Calculated properties

According to HSE06, LaScN2 (R-3m) has a calculated band gap of 0.80 eV. According to r²SCAN, a Mo2Ni(1 0 1) slab (I4/mcm) (9.2 Å film) has a calculated band gap of 0.00 eV. Experiment gives unstrained ZnSnSb2 (chalcopyrite, I-42d) a band gap of 0.4 eV (298 K). According to PBEsol, ZnSnSb2 (I-42d) (-3% biaxial strain in the (110) plane, other dimensions held) has a calculated band gap of 0.00 eV. At the HSE06 level, K2CaVCl6 (Fm-3m) shows a calculated band gap of 4.16 eV. According to HSE06, MgBe2ZnSe2S2 (P2) has a calculated band gap of 3.63 eV. At the r²SCAN level, SrRhAl3Si3 (Pmm2) shows a calculated band gap of 0.00 eV. According to r²SCAN, Hf2Cu3Ga4 (Cmce) has a calculated band gap of 0.00 eV. At the HSE06 level, Ti2TaGe2 (P4/mbm) shows a calculated band gap of 0.00 eV. At the r²SCAN level, ZrTiAs2 (P-6m2) shows a calculated band gap of 0.00 eV. According to WC, Mg2CoZnCu2 (C2/m) has a calculated band gap of 0.00 eV. When Sr2TiO4 (I4/mmm) is measured, the band gap is 3.33 eV (Ruddlesden-Popper n=1 layered perovskite, tetragonal, powder, UV-Vis diffuse reflectance). According to vdW-DF-cx, Ruddlesden-Popper Sr2TiO4 has a calculated band gap of 1.99 eV. According to HSE06, RbAuS3 (C2/c) has a calculated band gap of 2.77 eV.